Simulation summary

## AgPd₂Zn [Fm3̄m], initial symmetry I4/mmm
DFT-HSE06 results
mean atomic volume: 15.3 Å3/atom

## fcc yttrium dihydride
r2SCAN+D3 results
mean atomic volume: 11.6 Å3/atom
experiment: volume = 11.71 Å³/atom (diffraction)

## tungsten digermanide (WGe₂) [I4/mmm], biaxial ε_∥ = +2.4%, (110) plane
r2SCAN+SOC results
mean atomic volume: 15.7 Å3/atom

## CdMg₂S₃ [Fdd2]
PET-OMAD-S (machine-learned potential) results
mean atomic volume: 23.2 Å3/atom

## As₂KLiMg₂ [P4mm]
DFT-r2SCAN results
mean atomic volume: 25.1 Å3/atom

## PdSeTe [P2₁/m]
DFT-r2SCAN results
mean atomic volume: 22.7 Å3/atom

## MnPd4Au4 [I4/mmm]
DFT-r2SCAN results
mean atomic volume: 16.0 Å3/atom

## Ba₂CaSrTe₄ [P2/m]
DFT-PBEsol results
mean atomic volume: 37.6 Å3/atom

## Ba₂O₆SeSr [Fm3̄m]
DFT-r2SCAN results
mean atomic volume: 14.8 Å3/atom

## ordered In₀.₄Al₀.₆P [I4̄m2]
PET-MAD-S 1.6 (machine-learned potential) results
mean atomic volume: 22.5 Å3/atom

## Ca₂N₄SrW [Pmn2₁]
vdW-DF2 results
mean atomic volume: 18.7 Å3/atom
experiment: Ca2N4SrW (Pbca): volume = 16.82 Å³/atom (diffraction)

## Sc₅Se₅Si [C2/m]
DFT-r2SCAN results
mean atomic volume: 22.0 Å3/atom

## CuNbMo2S6 [Pnma]
r2SCAN+rVV10 results
mean atomic volume: 17.6 Å3/atom

## AcNiZn [Pnma]
DFT-r2SCAN results
mean atomic volume: 21.7 Å3/atom

## Fe₈Nb₃Pt [P3m1]
DFT-r2SCAN results
mean atomic volume: 13.4 Å3/atom

## CdCsLiSe₂ [I4̄m2]
PET-OMAD-S (machine-learned potential) results
mean atomic volume: 27.4 Å3/atom

## MgN₂Ta [I4₁/amd]
optB86b-vdW results
mean atomic volume: 10.2 Å3/atom

## Ag₃Cl₂F₆U [C2/m]
r2SCAN+U results
mean atomic volume: 19.7 Å3/atom

## Ge₃Ir₄La₂Ni [P4̄m2]
DFT-r2SCAN results
mean atomic volume: 18.3 Å3/atom

## F₆MnNa₂ [P3̄1m], ferromagnetic (101̄0) planes stacked antiferromagnetically
r2SCAN+rVV10 results
mean atomic volume: 12.0 Å3/atom

## Ni₂P₂Sr [I4/mmm]
mBEEF results
mean atomic volume: 16.9 Å3/atom

## Rh₂Y [Fd3̄m]
DFT-PBE results
mean atomic volume: 17.9 Å3/atom
experiment: volume = 17.49 Å³/atom (diffraction)

## BeBr₃Cs [R3m]
r2SCAN+rVV10 results
mean atomic volume: 32.8 Å3/atom

## I₈Li₆Sn [Fm3̄m]
r2SCAN+rVV10 results
mean atomic volume: 29.4 Å3/atom

## HfZrC2 [P4/mmm]
DFT-r2SCAN results
mean atomic volume: 12.8 Å3/atom

## MgO₅V₂ [Cmcm], at 3 GPa
DFT-PBEsol results
mean atomic volume: 12.2 Å3/atom

## Pb3STe2 [P-3m1]
DFT-HSE06 results
mean atomic volume: 31.7 Å3/atom

## strontium metaphosphate (SrP₂O₆) [P1̄]
DFT-r2SCAN results
mean atomic volume: 14.4 Å3/atom
experiment: SrP2O6 (P21/c): volume = 13.76 Å³/atom (diffraction)

## Np2O5 [C2/c]
DFT-r2SCAN results
mean atomic volume: 16.2 Å3/atom

## BiO₂Se [Pc]
r2SCAN+rVV10 results
mean atomic volume: 18.1 Å3/atom

## Cs₂Se₄Sn₂Sr [C2/m]
PET-MAD-S 1.6 (machine-learned potential) results
mean atomic volume: 35.5 Å3/atom

## AlOSr₃ [Pm3̄m]
HSE12 results
mean atomic volume: 27.5 Å3/atom